Compound  Space group  System  Functional  Remark  γ [mJ/(mol K²)]  measured
trigonal zirconium niobium aluminum carbide Zr3NbAl2C2  P-3m1  P-3m1 order with 0% unlike pairs  PBEsol+DMFT  -  4.752  -
FeCu2Al4  R-3m  (11-20) surface, 10.2 Å film  PBEsol+DMFT  -  12.817  -
monoclinic CCr4P3  C2  -  PBEsol+DMFT  -  18.040  -
orthorhombic Nb-Pt compound NbPt2  Immm  -  PBEsol+DMFT  -  4.005  -
tetragonal AsNi6Si  P4/mmm  -  PBEsol+DMFT  -  11.072  -
orthorhombic W-Rh compound WRh  Amm2  -  PBEsol+DMFT  -  5.090  -
(0001) rhombohedral Ta-Nb compound Ta2Nb5 surface  R-3m  13.3 Å film  PBEsol+DMFT  -  23.429  -
cubic manganese germanide MnGe  P213  +2% biaxial strain in the (111) plane  PBEsol+DMFT  -  24.06  unstrained MnGe (P213): Sommerfeld coefficient 16 mJ/(mol K²)
monoclinic rhodium palladium platinum oxide Rh2PdPtO4  P2/m  -  PBEsol+DMFT  doubtful: differences from other cells or methods may come from unequal k-meshes, smearings or other settings  4.992  -
monoclinic ordered RuCu2Al2.5In1.5  C2  -  PBEsol+DMFT  -  5.691  -
orthorhombic ordered TiGa0.5Al1.5  Cmmm  -  PBEsol+DMFT  -  3.297  -
orthorhombic Co-Pt compound CoPt3  Pmmm  -  PBEsol+DMFT  -  58.72  -
tetragonal V-Au-Al compound V2AuAl  I4/mmm  -  PBEsol+DMFT  -  8.864  -
trigonal Rh-Pt-Ag compound RhPt4Ag3  P3m1  -  PBEsol+DMFT  -  29.520  -
(111) cubic nickel zinc carbide Ni6Zn2C surface  Fm-3m  12.5 Å film  PBEsol+DMFT  -  13.815  -
monoclinic Ir-Rh-Co compound Ir8Rh2Co  C2/m  -  PBEsol+DMFT  -  35.87  -
orthorhombic ordered Mo0.5W0.5IrCo2  Amm2  1 + 1 superlattice  PBEsol+DMFT  -  16.120  -
hexagonal titanium vanadium carbide Ti2VC  P63/mmc  -  PBEsol+DMFT  -  17.200  -
tetragonal strontium rhodium platinum silicide Sr2RhPtSi2  P-4m2  on the lattice of Sr2RhCoSi2  PBEsol+DMFT  -  4.770  -
hexagonal zirconium titanium aluminum silicide Zr3Ti3Al2Si  P-62m  -  PBEsol+DMFT  -  30.024  -
cubic V-Ga compound VGa4  Im-3m  -  PBEsol+DMFT  -  12.575  -
tetragonal strontium ruthenium arsenide SrRu2As2  I4/mmm  -  PBEsol+DMFT  -  4.445  Sommerfeld coefficient 4.1 mJ/(mol K²) (below 8 K, from the heat capacity, on a polycrystal)
CuAl2-type Ta2Ni  I4/mcm  -  PBEsol+DMFT  -  7.938  -
(001) orthorhombic Ir-Ni-Ga compound Ir6NiGa5 surface  Immm  6.4 Å film  PBEsol+DMFT  -  19.96  -
trigonal CN5Ti4V2  P3m1  -  PBEsol+DMFT  -  11.68  -
cubic Nb-Ni compound NbNi7  Fm-3m  -  PBEsol+DMFT  -  42.944  -
Pd4Cu  I4/m  -  PBEsol+DMFT  -  25.040  -
cubic iron cobalt nitride Fe3CoN4  P-43m  +1.5% biaxial strain in the (001) plane  PBEsol+DMFT  -  13.992  -
cubic Hf-Fe-Rh-In compound HfFeRhIn  F-43m  on the lattice of HfFeRhAl  PBEsol+DMFT  -  1.704  -
IrCo2Ga  F-43m  (110) surface, 6.2 Å film  PBEsol+DMFT  -  56.76  -
tetragonal calcium cobalt nickel silicide CaCoNiSi2  I-4m2  on the lattice of CaCoNiGe2  PBEsol+DMFT  -  13.220  -
trigonal MoS2Se4Sn2  P3m1  at 3 GPa  PBEsol+DMFT  -  4.275  -